First-principles data

r2SCAN+rVV10 predicts that tetragonal Rb$_3$YCl$_6$ (No. 84) has a theoretical least direct gap of 5.63 eV. SCAN gives Heusler ZrNi$_2$In a density of states within about 0.2 eV of the Fermi level of 0.749 states/eV per atom and a mean Fermi velocity of 3.508 10⁵ m/s. r2SCAN predicts that Cu3Ga4Al (R-3m) has an energy above competing phases of 23 meV/atom. PBEsol gives C (Fd-3m) (-2% biaxial strain in the (001) plane) a theoretical smallest direct gap of 5.423 eV. When unstrained C (diamond, Fd-3m) is measured, the smallest direct gap is 7.4 eV (300 K). HSE06 with spin-orbit coupling predicts that cubic caesium lead iodide has an excess of the least direct gap over the band gap by HSE06 with spin-orbit coupling of 0.00 eV and a narrowing of HSE06's band gap by spin-orbit coupling of 1.36 eV. PBEsol gives Ni3CuIn2 (P-6m2) (on the lattice of Ni3AgIn2) a resistivity from phonons at 300 K (in the basal plane) of 20.54 μΩ cm, a resistivity from phonons at 300 K (along c) of 9.617 μΩ cm, an electron-phonon coupling constant λ of 0.221 and an electrons' mean free path at 300 K of 10.19 nm. r2SCAN+rVV10, averaged at 300 K gives trigonal SrCd$_2$Sb$_2$ (No. 164) a mean hole mass of 0.29 mₑ. G₀W₀@r2SCAN predicts that β-lithium gallium oxide has a theoretical excess of the least direct gap over the band gap by G0W0, before the exciton of 0.00 eV. SevenNet-l3i5 (machine-learned potential) gives cubic perovskite caesium cadmium bromide a volume of 35.6 Å³/atom. Experimentally, it has a volume of 30.28 Å³/atom (diffraction). PBEsol predicts that tetragonal BaSe$_3$ (barium triselenide) (No. 113) has an elastic constant C13 of 21.68 GPa, an elastic constant C33 of 53.75 GPa, an elastic constant C44 of 29.11 GPa, a Poisson's ratio (Hill average) of 0.233, a longitudinal speed of sound in a polycrystal of 3.411 km/s and a transverse speed of sound in a polycrystal of 2.012 km/s. PBEsol predicts that cubic NaZnN (No. 216) has a lowest optical phonon at the zone centre (negative if imaginary) of 225.2 cm⁻¹. r2SCAN+U+rVV10 predicts that monoclinic CdMnWI$_7$ (No. 12) has a theoretical band gap of 2.42 eV. HSE06 predicts that monoclinic HAsO$_2$ (metaarsenous acid) (No. 14) has a theoretical band gap of 5.02 eV. r2SCAN gives hexagonal KLu$_2$Zn$_3$Ge$_3$ (No. 187) a density of 6.84 g/cm³, an energy above competing phases of 34 meV/atom, a cohesive energy of 3.32 eV/atom and a states at Fermi level of 0.44 per eV per atom. LDA predicts that WRe (Pm-3m) (remark: without LO-TO splitting) has a highest zone-center phonon of 82 cm-1. r2SCAN+U predicts that CaCoF4 (C2/c) has a density of 3.92 g/cm³ and an energy above competing phases of 45 meV/atom. PBEsol gives cubic TaWVRu (No. 216) a density of 14.49 g/cm³, a mean distance to the nearest neighbour of 2.679 Å, a lattice constant a of 6.187 Å and a mean distance from the V site to its 8 nearest neighbours of 2.679 Å. MACE-MPA-0 (machine-learned potential) gives orthorhombic HfTiN (No. 31) (+3.6% uniaxial strain along [010]) an energy relative to the unstrained cell of 12.13 meV/atom and a uniaxial stress, positive in tension of 8.014 GPa. PBE predicts that monoclinic FeVOF$_5$ (No. 4) has a magnetic moment of 0.50 μB/atom. PBE predicts that Y4Pt3 (I-43d) has a magnetic moment of 0.00 μB/atom. r2SCAN gives hexagonal BaAgP (No. 194) an electronic permittivity of 10.77. r2SCAN+U predicts that trigonal NaLiV$_2$Cl$_6$ (No. 149) has a magnetic moment of 0.00 μB/atom. PBE gives AlPb3 (Pm-3m) a bulk modulus of 41 GPa. r2SCAN gives hexagonal Hf$_2$Fe$_3$Zn (No. 194) a density of 11.14 g/cm³, an energy above competing phases of 59 meV/atom, a cohesive energy of 4.90 eV/atom and a states at Fermi level of 0.53 per eV per atom.